First-principles data

According to LDA, BaAl2As2 (P21/c, #14) has a modulus of rigidity of 27 GPa and a modulus of elasticity of 68 GPa.
According to r²SCANh, Ca32MnTi7N32 (P1) has a mass density of 3.15 g/cm3 and a decomposition energy (negative if stable) of 9 meV/atom.
At the r²SCAN+rVV10 level, Rb6I2Cl3 (C2/m) shows an average QTAIM atomic volume of Rb of 33.3 Å3, an average QTAIM atomic volume of I of 63.7 Å3 and an average QTAIM atomic volume of Cl of 42.5 Å3.
At the r²SCAN+rVV10 level, BaPtAuBiSb (P21/m, #11) shows a wavelength of the reflectance dip of 540 nm and a reflectance at the dip of 42 %.
At the r2SCAN level, Ca3Zn2Si3 (Cmcm, #63) shows a DOS at the Fermi level of 0.32 per eV per atom.
According to r2SCAN, Zr2TiC2 (C2/m) has a total magnetic moment per atom of 0.00 μB/atom.
According to r²SCAN+rVV10, a random alloy of Ta0.5W0.5Se2 (P63/mmc) has a mean first-shell distance R for Ta–Se pairs of 2.58 Å and a mean first-shell distance R for W–Se pairs of 2.55 Å.
According to HSE06 with spin–orbit coupling, electrons as charge carriers in Zr2FePtSb2 (I-42d, #122) has a peak τ-scaled power factor σS²/τ at 300 K of 16 ×10¹⁰ W/(m K² s), a peak τ-scaled power factor σS²/τ at 600 K of 45 ×10¹⁰ W/(m K² s) and a peak τ-scaled power factor σS²/τ at 900 K of 69 ×10¹⁰ W/(m K² s).
At the r²SCAN with HSE06 band edges level, the Fe2B/AlN(0001) interface (remark: this method failed its lab check) shows an electron injection barrier of 2.67 eV and a hole injection barrier of 2.94 eV.
At the r2SCAN level, HfTi2Ga (P4/mmm, #123) shows a DOS(E_F) (with SOC) of 0.76 per eV per atom.
At the r2SCAN level, Zr3Ir2Cu (Cmmm) shows a plasma frequency of 4.41 eV, an rms electron group velocity at E_F of 4.53 ×10⁵ m/s, a figure of merit ρ_0λ of 12.1 ×10⁻¹⁶ Ω m², a minimum unscreened plasma frequency of 4.20 eV, a largest principal value of ω_p of 4.54 eV and a product of resistivity and electron mean free path along the most favourable axis of 12.0 ×10⁻¹⁶ Ω m².
Experiment gives SmNi2Si2 (I4/mmm) a volume of 15.30 Å³/atom (diffraction). According to r2SCAN, SmNi2Si2 (I4/mmm, #139) has an average volume per atom of 15.2 A^3/atom.
According to r²SCAN+U with spin–orbit coupling, electrons as charge carriers in Sr2CoNbO6 (Fm-3m, #225) has a thermoelectric power at 900 K and a carrier density of 1e+18 cm⁻³ of -754 μV/K, a thermoelectric power at 900 K and a carrier density of 1e+19 cm⁻³ of -556 μV/K, a thermoelectric power at 900 K and a carrier density of 1e+20 cm⁻³ of -358 μV/K and a thermoelectric power at 900 K and a carrier density of 1e+21 cm⁻³ of -162 μV/K.
At the r²SCAN+rVV10 with HSE06 band edges level, P4/mmm NbRu(111) on P4/nmm PbClF(001), fit 2 (remark: this method failed a lab check: a barrier's change between two metals on one substrate) shows an electron injection barrier of 0.674 eV and a hole injection barrier of 3.61 eV.
According to r²SCAN+U, InCrF6 (R-3, #148) (absolute temperature 600 K) has a median mean free path (MFP) of heat-conducting phonons of 12 nm, a κ-weighted median phonon speed of 3.0 km s⁻¹ and a median lifetime of heat-carrying phonons of 3.9 ps.
According to r²SCAN+U, Li2UBr6 (C2/m, #12) has a B/G ratio of 1.52, a longitudinal sound velocity of 2.28 km s⁻¹, a shear wave velocity of 1.35 km s⁻¹, a Debye velocity of 1.50 km s⁻¹, a Debye temperature T_D of 143 K and a minimum lattice thermal conductivity of 0.29 W/m·K.
According to HSE06, Cl on O's site in BaAl2(P2O7)2 (P-1) (site 2i at 0.07 0.68 0.26) has a (+1/-1) level relative to the valence band maximum of 4.14 eV and a (+1/-1) level's depth below the conduction band minimum of 3.33 eV.
At the r2SCAN level, Ir3PdGe4 (Pm, #6) shows an Ir 5d projected DOS at the Fermi level (states/eV per Ir atom) of 0.35, a Pd 4d projected DOS at the Fermi level (states/eV per Pd atom) of 0.12, a Ge 4s projected DOS at the Fermi level (states/eV per Ge atom) of 0.031 and a Ge 4p projected DOS at the Fermi level (states/eV per Ge atom) of 0.21.
At the r2SCAN level, AgNa2BiBr6 (R3, #146) shows a hole conductivity effective mass (directional harmonic mean) of 0.862 mₑ.
According to r2SCAN, TbMnSi (P4/nmm, #129) has a ΔE_f of -0.67 eV atom⁻¹.
At the r²SCAN+D3(BJ) level, C9H5N (P-1) (at 3 GPa) shows a first-shell H bond distance (max.) of 1.083 Å and a relative volume variation of -15.66 %.
At the r²SCAN+rVV10 shifted to the HSE06 gap level, Cs2Ho2HfS6 (C2/m, #12) shows a long-wavelength refractive index of 2.21, an ε_∞ of 4.87, a real refractive index (589 nm) of 2.33, a birefringence in the long-wavelength limit of 0.119, a birefringence at 589 nm of 0.159 and a ν_d of 13.
According to r²SCAN0, RbNa2H3 (Immm, #71) has a theoretical E_g of 5.03 eV.
According to r²SCAN+rVV10, Ba3SiF (C2/m, #12) has a Ba–F nearest-neighbor distance of 2.64 Å, a shortest Si–Si distance of 2.64 Å and a Ba–Si nearest-neighbor distance of 3.31 Å.